First-principles data

| formula | symmetry | case | experiment | functional | result |
|---|---|---|---|---|---|
| monoclinic KGeBr₃ | P2₁/m | - | - | r²SCAN | theoretical density 3.43 g/cm3; cohesive energy of the solid 2.92 eV atom⁻¹ |
| trigonal CsBe₂F₅ | P321 | - | - | HSE | computed energy gap 9.07 eV |
| fcc Pt | - | - | C44 = 77 GPa (extrapolated to 0 K), plasma energy = 5.15 eV (Drude fit by eye to infrared optical constants), Poisson's ratio = 0.39 (298 K, annealed), longitudinal speed of sound = 3.96 km/s (polycrystal, 293 K), transverse speed of sound = 1730 m/s (293 K) | GGA-PBEsol | C44 78.46 GPa; polarization-averaged intraband plasma energy 8.940 eV; direction-averaged ρλ 3.421 10⁻¹⁶ Ω m²; ν_VRH 0.393; longitudinal wave speed c_L in a polycrystal 4.185 km s⁻¹; isotropic aggregate V_S 1.760 km s⁻¹ |
| BaMgTl3 | I-4m2 | wavelength: 250, thickness: 10 | - | GGA-PBEsol | color coordinate b* 0.00; metric chroma (C*) 0.00; fraction of incident solar radiation absorbed by a flat surface 37 %; light transmittance τ_v of a layer of thickness 10 nm under daylight illumination 23 %; width of the photon-energy interval showing hyperbolic behaviour 0.00 eV; 250 nm reflectivity contrast between light polarizations 20 points |
| tetragonal RbBrF | I4/mmm | - | - | r2SCAN+rVV10 | pressure coefficient of the mean refractive index 18.11 10⁻³ per GPa; maximum stress-optic coefficient 41.64 per TPa; maximum acousto-optic figure of merit M_2 for longitudinal waves 14.2 10⁻¹⁵ s³/kg; max. Brillouin FOM (n⁷p²/ρv) 427.5 10⁻⁹ m² s/kg |
| triclinic Rb₂BaCrI₆ | P1̄ | - | - | r2SCAN+rVV10 | formation energy per atom -1.48 eV atom⁻¹ |
| antiperovskite Sc₃AlC | Pm3̄m | - | - | PET-OMAD-S (machine-learned potential) | VRH shear modulus G 81.84 GPa; Young's modulus (Voigt–Reuss–Hill average) 191.7 GPa; C11 217.5 GPa; C12 36.97 GPa; C44 76.65 GPa; ν_VRH 0.171 |
| tetragonal CaMnAsH | P4/nmm | - | - | r²SCAN | maximum local moment m_max 3.81 μB; spontaneous magnetization 0.00 T; lowest energy among non-FM spin configurations, referenced to FM -504 meV per magnetic atom |
| cubic Hf₆Ir₈Be₈Si₇ | Fm3̄m | - | - | r²SCAN | computed energy gap 0.00 eV |
| monoclinic Mg₃AlBN₄ | P2/m | - | - | GGA-PBE | magnetization M 0.00 Bohr magnetons per atom |
| cubic HfAs | Fm3̄m | - | - | r²SCAN | electrical resistivity of a square nanowire 8 nm wide at room temperature (r2SCAN) 51.8 μΩ cm |
| tetragonal Li₂Cd₂Sn | P4/mbm | - | - | GGA-PBEsol | theoretical density 6.03 g/cm3; D(E_F) 0.29 per eV per atom |